Computed values

Within PBEsol, rock salt BaSe (Fm-3m) is found to have a mean linear thermal expansion coefficient at 300 K of 13.89 10⁻⁶/K, a mean Grüneisen parameter at 300 K of 1.453, a heat capacity at constant pressure at 300 K of 49.84 J/(mol K) and an entropy at 298.15 K of 91.26 J/(mol K). In the lab, it shows a standard entropy of 89.6 J/(mol K) (298 K).

rock salt SnSe (Fm-3m) was studied in PET-OMAD-S (machine-learned potential), where its mean linear thermal expansion coefficient at 300 K equals 22.61 10⁻⁶/K, its mean Grüneisen parameter at 300 K equals 2.384, its heat capacity at constant pressure at 300 K equals 51.44 J/(mol K) and its entropy at 298.15 K equals 96.68 J/(mol K). Experiment gives SnSe (Pnma) a standard entropy of 86.2 J/(mol K) (298 K). Experiment gives SnSe (orthorhombic, Pnma) a heat capacity of 12.7 cal/(mol K) (300 K).

rock-salt MgSe (Fm-3m) was studied in PBEsol, where its mean linear thermal expansion coefficient at 300 K equals 16.78 10⁻⁶/K, its mean Grüneisen parameter at 300 K equals 1.708, its heat capacity at constant pressure at 300 K equals 48.24 J/(mol K) and its entropy at 298.15 K equals 66.24 J/(mol K). As measured, it has a heat capacity of 47.98 J/(mol K) (rock salt, 298 K) and a standard entropy of 62.76 J/(mol K) (rock salt, 298 K).

Within PBEsol, Pt6ZnSn (Fm-3m) is found to have a mean linear thermal expansion coefficient at 300 K of 10.26 10⁻⁶/K, a mean Grüneisen parameter at 300 K of 2.747, a heat capacity at constant pressure at 300 K of 202.00 J/(mol K) and an entropy at 298.15 K of 328.16 J/(mol K).

Within PET-OMAD-S (machine-learned potential), ordered CaTe0.25S0.75 (Pm-3m) is found to have a mean linear thermal expansion coefficient at 300 K of 16.02 10⁻⁶/K, a mean Grüneisen parameter at 300 K of 1.617, a heat capacity at constant pressure at 300 K of 48.10 J/(mol K) and an entropy at 298.15 K of 65.66 J/(mol K).

magnesite (MgCO3) (R-3c) was studied in PET-OMAD-S (machine-learned potential), where its mean linear thermal expansion coefficient at 300 K equals 9.526 10⁻⁶/K, its mean Grüneisen parameter at 300 K equals 1.135, its heat capacity at constant pressure at 300 K equals 76.30 J/(mol K) and its entropy at 298.15 K equals 65.25 J/(mol K). When it is measured, the linear thermal expansion coefficient is 11 10⁻⁶/K (calcite), the Grüneisen parameter is 1.32 (magnesite, 298 K), the heat capacity is 75 J/(mol K) (magnesite, 291 K) and the standard entropy is 65.7 J/(mol K) (magnesite, 298.15 K).

Ag (Fm-3m) was studied in PET-OMAD-S (machine-learned potential), where its mean linear thermal expansion coefficient at 300 K equals 17.03 10⁻⁶/K, its mean Grüneisen parameter at 300 K equals 2.369, its heat capacity at constant pressure at 300 K equals 25.12 J/(mol K) and its entropy at 298.15 K equals 40.74 J/(mol K). Experimentally, Ag (Fm-3m) has a linear thermal expansion coefficient of 19 10⁻⁶/K (>99% pure), a Grüneisen parameter of 2.36, a heat capacity of 24.8 J/(mol K) (300 K) and a standard entropy of 42.6 J/(mol K) (298.15 K, evaluated compilation).

fcc Ca was studied in PBEsol, where its mean linear thermal expansion coefficient at 300 K equals 20.03 10⁻⁶/K, its mean Grüneisen parameter at 300 K equals 1.051, its heat capacity at constant pressure at 300 K equals 25.60 J/(mol K) and its entropy at 298.15 K equals 42.20 J/(mol K). Experimentally, Ca (Fm-3m) has a linear thermal expansion coefficient of 22 10⁻⁶/K (fcc, 298 K), a Grüneisen parameter of 1.1 (298 K, approximate), a heat capacity of 6.26 cal/(mol K) (α, 298.15 K) and a standard entropy of 9.95 cal/(mol K) (fcc).

Within PET-OMAD-S (machine-learned potential), α-CsCl (Pm-3m) (at a pressure of 6 GPa) is found to have a mean linear thermal expansion coefficient at 300 K of 18.45 10⁻⁶/K, a mean Grüneisen parameter at 300 K of 1.768, a heat capacity at constant pressure at 300 K of 49.78 J/(mol K) and an entropy at 298.15 K of 83.60 J/(mol K). In the lab, CsCl (Pm-3m) at ambient pressure shows a linear thermal expansion coefficient of 44.8 10⁻⁶/K (300 K), a Grüneisen parameter of 1.97 (at normal volume (V/V0 = 1)) and a heat capacity of 52.48 J/(mol K) (300 K). In the lab, CsCl (cubic, Pm-3m) at ambient pressure shows a standard entropy of 101.2 J/(mol K) (298 K).

Within PBEsol, TaHfC2 (P4/mmm) is found to have a mean linear thermal expansion coefficient at 300 K of 5.365 10⁻⁶/K, a mean Grüneisen parameter at 300 K of 1.798, a heat capacity at constant pressure at 300 K of 75.24 J/(mol K) and an entropy at 298.15 K of 79.28 J/(mol K). As measured, TaHfC2 (alloy, Fm-3m) has a linear thermal expansion coefficient of 7.41 10⁻⁶/K (95.7% dense, 298 to 2273 K).

Rb (Im-3m) was studied in LDA (remark: doubtful), where its mean linear thermal expansion coefficient at 300 K equals 67.47 10⁻⁶/K, its mean Grüneisen parameter at 300 K equals 1.332, its heat capacity at constant pressure at 300 K equals 27.57 J/(mol K) and its entropy at 298.15 K equals 73.10 J/(mol K). Experimentally, it has a linear thermal expansion coefficient of 90 10⁻⁶/K (295 K), a Grüneisen parameter of 1.48 (293 K, from expansion), a heat capacity of 31 J/(mol K) (bcc) and a standard entropy of 76.8 J/(mol K) (bcc, 298 K).

Within PET-OMAD-S (machine-learned potential), ordered Mg0.75Zn0.25S (P-43m) is found to have a mean linear thermal expansion coefficient at 300 K of 4.882 10⁻⁶/K, a mean Grüneisen parameter at 300 K of 0.522, a heat capacity at constant pressure at 300 K of 44.38 J/(mol K) and an entropy at 298.15 K of 54.64 J/(mol K).

Within PET-OMAD-S (machine-learned potential), ordered InSb0.75P0.25 (P-43m) is found to have a mean linear thermal expansion coefficient at 300 K of 5.853 10⁻⁶/K, a mean Grüneisen parameter at 300 K of 0.667, a heat capacity at constant pressure at 300 K of 47.90 J/(mol K) and an entropy at 298.15 K of 83.66 J/(mol K).

NbTiC2 (P4/mmm) was studied in PET-OMAD-S (machine-learned potential), where its mean linear thermal expansion coefficient at 300 K equals 7.074 10⁻⁶/K, its mean Grüneisen parameter at 300 K equals 1.910, its heat capacity at constant pressure at 300 K equals 72.80 J/(mol K) and its entropy at 298.15 K equals 61.12 J/(mol K).

Within PBE, rock-salt MgS (Fm-3m) is found to have a mean linear thermal expansion coefficient at 300 K of 16.32 10⁻⁶/K, a mean Grüneisen parameter at 300 K of 1.724, a heat capacity at constant pressure at 300 K of 46.48 J/(mol K) and an entropy at 298.15 K of 51.96 J/(mol K). Experimentally, MgS (Fm-3m) has a linear thermal expansion coefficient of 14.6 10⁻⁶/K (cubic), a heat capacity of 45.564 J/(mol K) (niningerite, 298 K) and a standard entropy of 50.33 J/(mol K) (298.15 K).

rock-salt KBr (Fm-3m) was studied in PBEsol, where its mean linear thermal expansion coefficient at 300 K equals 40.14 10⁻⁶/K, its mean Grüneisen parameter at 300 K equals 1.615, its heat capacity at constant pressure at 300 K equals 51.92 J/(mol K) and its entropy at 298.15 K equals 96.38 J/(mol K). Experiment gives it a linear thermal expansion coefficient of 43 10⁻⁶/K (cubic, single crystal), a Grüneisen parameter of 1.43 (adiabatic decompression), a heat capacity of 52.4 J/(mol K) (300 K) and a standard entropy of 23.05 cal/(mol K) (298.16 K).